Calculated properties

Crystal & Space group & System & Functional & Result & lab value \\
\hline
W$_2$Nb & I4/mmm & - & DFT-PBEsol & a-axis length 3.185 angstrom; cell parameter along the c axis 9.594 angstrom; ρ$_{calc}$ 15.72 g/cm3; average nearest-neighbor distance ⟨d$_{NN}$⟩ 2.744 angstrom & - \\
MoTiN$_2$ & P$\bar{6}$ & +1% strain applied along the [11$\bar{2}$0] axis & DFT-r2SCAN & a-axis length 5.074 angstrom; cell parameter along the c axis 5.655 angstrom; ρ$_{calc}$ 6.739 g/cm3; average nearest-neighbor distance ⟨d$_{NN}$⟩ 2.009 angstrom; distance from titanium to the closest atom in its first coordination shell 1.952 angstrom; longest Ti–neighbour distance in the first coordination sphere 2.135 angstrom & - \\
AgIn3 & P-3m1 & - & DFT-PBEsol & a-axis length 3.266 angstrom; cell parameter along the c axis 9.960 angstrom; ρ$_{calc}$ 8.162 g/cm3; average nearest-neighbor distance ⟨d$_{NN}$⟩ 3.020 angstrom & - \\
4H hexagonal elemental silver & - & (0001)-plane biaxial strain: -3% & DFT-PBEsol & a-axis length 2.768 angstrom; cell parameter along the c axis 9.662 angstrom; ρ$_{calc}$ 11.18 g/cm3; average nearest-neighbor distance ⟨d$_{NN}$⟩ 2.768 angstrom; distance from silver to the closest atom in its first coordination shell 2.768 angstrom; longest Ag–neighbour distance in the first coordination sphere 2.896 angstrom & unstrained Ag (Fm-3m): density 10.49 g/cm³ (at STP); unstrained Ag (P63/mmc): a = 2.886, c = 10 Å (diffraction) \\
zinc-blende aluminium phosphide & F$\bar{4}$3m & at a pressure of 6 GPa & DFT-PBEsol & a-axis length 5.358 angstrom; ρ$_{calc}$ 2.503 g/cm3; average nearest-neighbor distance ⟨d$_{NN}$⟩ 2.320 angstrom; distance from aluminum to the closest atom in its first coordination shell 2.320 angstrom; longest Al–neighbour distance in the first coordination sphere 2.320 angstrom; volume change -5.913 % & AlP (F-43m) at ambient pressure: a = 5.463 Å; AlP (cubic, F-43m) at ambient pressure: density 2.4 g/cm³ (300 K) \\
MgZnO2 & R-3m & +4.5% biaxial strain in the (0001) plane & DFT-PBEsol & a-axis length 3.141 angstrom; cell parameter along the c axis 14.21 angstrom; ρ$_{calc}$ 4.990 g/cm3; average nearest-neighbor distance ⟨d$_{NN}$⟩ 2.160 angstrom; distance from oxygen to the closest atom in its first coordination shell 2.154 angstrom; longest O–neighbour distance in the first coordination sphere 2.178 angstrom & - \\
SnP3 & R-3m & - & DFT-PBEsol & a-axis length 7.384 angstrom; cell parameter along the c axis 10.27 angstrom & a = 7.366 Å (XRD) \\
Al$_2$InP$_2$As & I$\bar{4}$m2 & (001)-plane biaxial strain: -3% & DFT-PBEsol & a-axis length 3.889 angstrom; cell parameter along the c axis 17.55 angstrom; ρ$_{calc}$ 3.823 g/cm3; average nearest-neighbor distance ⟨d$_{NN}$⟩ 2.398 angstrom; distance from phosphorus to the closest atom in its first coordination shell 2.362 angstrom; longest P–neighbour distance in the first coordination sphere 2.509 angstrom & - \\
rock-salt lanthanum monoselenide & - & - & DFT-PBEsol & a-axis length 6.019 angstrom; ρ$_{calc}$ 6.637 g/cm3; average nearest-neighbor distance ⟨d$_{NN}$⟩ 3.009 angstrom & a = 6.044 Å (diffraction) \\
ordered In$_{0.5}$Ga$_{0.5}$Se & P$\bar{6}$m2 & - & PBE+D3(BJ) & a-axis length 3.900 angstrom; cell parameter along the c axis 16.30 angstrom; ρ$_{calc}$ 5.297 g/cm3; average nearest-neighbor distance ⟨d$_{NN}$⟩ 2.557 angstrom & - \\
indium metal & Im$\bar{3}$m & - & DFT-PBEsol & a-axis length 3.727 angstrom; ρ$_{calc}$ 7.363 g/cm3; average nearest-neighbor distance ⟨d$_{NN}$⟩ 3.228 angstrom; average distance between In and its 8 nearest neighbours 3.228 angstrom & In (I4/mmm): density 7.28 g/cm³ (298 K, from structural data) \\
Ti$_3$SrBa$_2$O$_9$ & Pm & substitutional iron on the titanium site (Fe$_{Ti}$) (site 1 of 2), substitution level 1/6 & DFT-r2SCAN & a-axis length 5.645 angstrom; lattice parameter b 3.944 angstrom; cell parameter along the c axis 8.960 angstrom; average distance from the impurity site to the 6 nearest atoms 1.983 angstrom; volumetric strain based on volume per atom -0.649 % & - \\
carborundum & P3m1 & (0001)-plane biaxial strain: -0.75% & DFT-PBEsol & a-axis length 3.058 angstrom; cell parameter along the c axis 7.845 angstrom; ρ$_{calc}$ 3.144 g/cm3; average nearest-neighbor distance ⟨d$_{NN}$⟩ 1.789 angstrom; distance from carbon to the closest atom in its first coordination shell 1.602 angstrom; longest C–neighbour distance in the first coordination sphere 1.884 angstrom & unstrained SiC (phase not stated): density 3.18 g/cm³ (ceramic, sintered) \\
AgK$_2$As & Cmcm & - & DFT-r2SCAN & a-axis length 9.995 angstrom; lattice parameter b 7.915 angstrom; cell parameter along the c axis 6.015 angstrom; ρ$_{calc}$ 3.643 g/cm3; average nearest-neighbor distance ⟨d$_{NN}$⟩ 2.977 angstrom; average distance between As and its 2 nearest neighbours 2.540 angstrom & - \\
Ba4PbSn5O15 & P4/mmm & -2% biaxial strain in the (001) plane & DFT-PBE & a-axis length 4.093 angstrom; cell parameter along the c axis 21.15 angstrom; ρ$_{calc}$ 7.450 g/cm3; average nearest-neighbor distance ⟨d$_{NN}$⟩ 2.230 angstrom; distance from tin to the closest atom in its first coordination shell 2.047 angstrom; longest Sn–neighbour distance in the first coordination sphere 2.125 angstrom & - \\
CaF2-type cobalt disilicide & - & - & DFT-PBEsol & a-axis length 5.312 angstrom; ρ$_{calc}$ 5.101 g/cm3; average nearest-neighbor distance ⟨d$_{NN}$⟩ 2.300 angstrom; average distance between Co and its 8 nearest neighbours 2.300 angstrom & a = 5.35 Å (C1), density 4.96 g/cm³ (X-ray) \\
delta-AuSn & P63/mmc & -1.6% biaxial strain in the (11-20) plane & DFT-PBEsol & a-axis length 4.305 angstrom; cell parameter along the c axis 5.446 angstrom; ρ$_{calc}$ 11.79 g/cm3; average nearest-neighbor distance ⟨d$_{NN}$⟩ 2.784 angstrom; distance from gold to the closest atom in its first coordination shell 2.723 angstrom; longest Au–neighbour distance in the first coordination sphere 2.857 angstrom & unstrained AuSn (hP4, P63/mmc): a = 4.322, c = 5.523 Å; unstrained AuSn (δ, NiAs type, P63/mmc): density 11.74 g/cm³ \\
zirconium(IV) sulfide & P$\bar{3}$m1 & at a pressure of 3 GPa & PBE+D3(BJ) & a-axis length 3.581 angstrom; cell parameter along the c axis 5.490 angstrom; ρ$_{calc}$ 4.232 g/cm3; average nearest-neighbor distance ⟨d$_{NN}$⟩ 2.536 angstrom; ⟨d⟩ from the S site to its 3 NNs 2.536 angstrom & ZrS2 (C6 (CdI2 type), P-3m1) at ambient pressure: a = 3.66, c = 5.85 Å (298 K); ZrS2 (P-3m1) at ambient pressure: density 3.82 g/cm³ (pycnometry) \\
titanium monosilicide & Cmmm & - & DFT-PBE & a-axis length 3.638 angstrom; lattice parameter b 4.214 angstrom; cell parameter along the c axis 3.812 angstrom; ρ$_{calc}$ 4.316 g/cm3; average nearest-neighbor distance ⟨d$_{NN}$⟩ 2.635 angstrom; shortest nearest-neighbor distance 2.635 angstrom & TiSi (Pnma): density 4.21 g/cm³ (X-ray) \\
ordered Ga$_{0.75}$Al$_{0.25}$As & P$\bar{4}$m2 & - & DFT-PBEsol & a-axis length 4.012 angstrom; cell parameter along the c axis 11.30 angstrom; ρ$_{calc}$ 4.890 g/cm3; average nearest-neighbor distance ⟨d$_{NN}$⟩ 2.453 angstrom & - \\
Ni3In2Sb2 & - & (001) film, about 10 Å thick (on the ordered crystal's own axes) & DFT-PBE & a-axis length 4.114 angstrom; lattice parameter b 12.24 angstrom; average nearest-neighbor distance ⟨d$_{NN}$⟩ 2.572 angstrom; thickness between the outermost atoms 8.522 angstrom & - \\
HfSnO4 & P-421m & Er substituting for Hf, 1 in 4 & DFT-PBEsol & a-axis length 4.815 angstrom; cell parameter along the c axis 6.486 angstrom; average distance from the impurity site to the 6 nearest atoms 2.156 angstrom; volumetric strain based on volume per atom 1.363 % & - \\
W$_2$TaTi & P4mm & - & DFT-PBEsol & a-axis length 3.160 angstrom; cell parameter along the c axis 6.472 angstrom; ρ$_{calc}$ 15.33 g/cm3; average nearest-neighbor distance ⟨d$_{NN}$⟩ 2.732 angstrom & - \\
rock-salt potassium iodide & - & at a pressure of 1 GPa & DFT-PBEsol & a-axis length 6.855 angstrom; ρ$_{calc}$ 3.423 g/cm3; average nearest-neighbor distance ⟨d$_{NN}$⟩ 3.427 angstrom; distance from potassium to the closest atom in its first coordination shell 3.427 angstrom; longest K–neighbour distance in the first coordination sphere 3.427 angstrom; volume change -6.693 % & KI (Fm-3m) at ambient pressure: a = 7.07 Å (298 K); KI (cubic, Fm-3m) at ambient pressure: density 3.128 g/cm³ (single crystal, 300 K) \\